Crystal, Space group, System, Functional, Electronic heat capacity coefficient γ [mJ/(mol K²)], experimental value
rhombohedral LaNiO3, -, -, PBEsol+DMFT, 9.925, Sommerfeld coefficient = 11.7 mJ/(mol K²) (on a single crystal)
LaRu2Si2Y, "P4mm, #99", -, PBEsol+DMFT, 11.724, -
HfCo2Ga, Fm-3m, -2% uniaxial strain along [111], PBEsol+DMFT, 24.656, -
AlCu8, -, "(100) film, ≈8-Å-thick layer, film plane {110} in the underlying cubic frame, outermost Cu exchanged for Ni", PBEsol+DMFT, 15.831, -
HfN2Nb, "Pmma, #51", -, PBEsol+DMFT, 3.940, -
CoIr3, "I4/mmm, #139", "[001] axis strained by +2%, remaining dimensions unchanged", PBEsol+DMFT, 16.044, -
La3NiSn, P63/mmc, "(10-10) surface, 6.4 Å film", PBEsol+DMFT, 11.310, -
Ag2CoNiAl4, P4mm, -, PBEsol+DMFT, 14.312, -